Simulation summary

With r2SCAN meta-GGA, we obtain for BiCo6Y12 [Im-3] (remark: metallic, and in good metals electrons carry most of the heat) a bulk/shear modulus ratio of 1.76, a longitudinal acoustic velocity of 4.08 km s⁻¹, a shear sound velocity of 2.32 km s⁻¹, a mean sound velocity v_m of 2.58 km s⁻¹, a T_Debye of 265 K and a κ_L,min of 0.58 W m-1 K-1.

Calculations on KYSe2 [R-3m] with r2SCAN+rVV10 yield a mean atomic volume of 29 A^3/atom.

Calculations on cubic DyH2 with r2SCAN meta-GGA yield an interband contribution to ε_2 at 0.5 eV of 0.00, an interband contribution to ε_2 at 0.75 eV of 0.00, an interband contribution to ε_2 at 1 eV of 0.00, an interband contribution to ε_2 at 1.25 eV of 0.00, an interband contribution to ε_2 at 1.5 eV of 0.00 and an interband contribution to ε_2 at 2 eV of 0.08.

Calculations on C2HgN2Te2 [P21/c] with DFT-LDA yield a lowest ω_opt(Γ) (< 0 if imaginary) of 20.90 1/cm.

With r2SCAN+U, we obtain for VMg2F6 [P42/mnm] a valence band edge splitting ΔE_v between spin channels of 4.96 eV and a CBM offset between the two spin channels of 0.29 eV.

With r2SCAN meta-GGA, we obtain for InSrBa2 [P4/mmm] a cohesion energy of 2.36 eV per atom and a ρ_calc of 3.94 g/cc.

With PET-OMAD-S (machine-learned potential), we obtain for BiAgSrBa [F-43m] ((111) in-plane biaxial strain of -1%) an E_strain of 1.207 meV atom⁻¹ and a half-trace of the in-plane stress tensor (compression negative) of -0.575 GPa.

With HSEsol, we obtain for MgTe [R-3m] a calculated direct gap E_g,dir of 2.891 eV. Measurements on MgTe (F-43m) find a band gap of 3.67 eV (2 K).

Calculations on a freestanding sheet of Ge2SeTe with mTASK yield a calculated band-gap energy of 1.3 eV.

With r2SCAN meta-GGA, we obtain for AlGaN2(0001) covered by BeCu an interfacial energy of 0.12 J m⁻².

With r2SCAN meta-GGA, we obtain for Al2Ca6Sb [Immm] a N(E_F) with SOC of 0.64 per eV per atom.

Calculations on an O_As center in Ga2BaAs2 [P21/c] (Wyckoff position 4e at (0.29, 0.11, 0.97)) with r2SCAN+rVV10 with HSE06 band edges yield a zero-phonon line for hole capture in charge state -2 of 1.48 eV, an E_rel (h⁺ capture at q = -2) of 0.39 eV, a ⟨ħω⟩ (h⁺ capture, initial q = -2) of 18 meV, a classical hole capture barrier (q = -2) of 0.78 eV, a luminescence peak if a centre of charge -2 captures a hole radiatively of 1.10 eV and an emission linewidth at room temperature for hole capture by the -2 charge state of 0.34 eV.

Calculations on an AuSc electrode on a-HfSiO4 with r2SCAN meta-GGA (remark: a learned potential made the glass; this method failed a lab check: effective work function on HfO₂) yield a metal gate effective work function of 3.767 eV.

With r2SCAN+rVV10, we obtain for cubic Rh2P(100)/cubic Cs(100) a work of interfacial separation of 1.25 J m⁻², a shortest interfacial contact distance of 2.88 Å and a contact potential difference Φ(Rh2P) − Φ(Cs) of 2.58 eV.

Calculations on CuCo4Ta [F-43m] with r2SCAN meta-GGA yield a mean atomic volume of 12 A^3/atom.

With LAK, we obtain for PtAu2Sc3 [P4/mmm] a density of states within about 0.2 eV of the Fermi energy of 0.562 states/eV per atom.

With r2SCAN+rVV10, we obtain for cubic Th(100)/cubic C(100) (remark: this method failed a lab check: work of separation) a work of interfacial separation of 4.66 J m⁻².

Calculations on CdIn2Cl6 [P312] with r2SCAN+rVV10 yield a shear modulus of elasticity of 7 GPa and an elastic modulus (E) of 18 GPa.

With HISS, we obtain for RuIr2MnV2 [I4mm] (remark: doubtful) a mean atomic volume of 14 A^3/atom.

Calculations on Ru4Pt5Rh [P4/mmm] with MACE-MPA-0 (machine-learned potential) yield an elastic stiffness c44 of 180.1 GPa, a Poisson's ratio from the Hill-averaged bulk and shear moduli of 0.294, a polycrystalline longitudinal sound velocity of 5.326 km s⁻¹, a polycrystalline transverse sound velocity of 2.879 km s⁻¹ and a Debye temperature from elastic constants of 390.6 K.

Calculations on RuMg3O5 [C2/m] with r2SCAN meta-GGA yield a ρ_calc of 4.45 g/cc, a ΔE vs. competing phases of 42 meV atom⁻¹, a cohesion energy of 5.19 eV per atom and a D(E_F) of 0.22 per eV per atom.

With r2SCAN meta-GGA, we obtain for Fe2Mn [C2/m] an electronic DOS at the Fermi energy of 0.68 per eV per atom.

Calculations on the (100) surface of BaPr2NiO5 [Immm] with HSE06, as a correction to r2SCAN+U+rVV10 (remark: 4f levels left out) yield a HSE06 depth of the valence band maximum below the vacuum level of 4.42 eV and a depth of the HSE06 conduction band minimum below the vacuum level of 0.99 eV.

With r2SCAN meta-GGA, we obtain for SnSc2Ge [P21/m] an electronic DOS at the Fermi energy of 0.48 per eV per atom.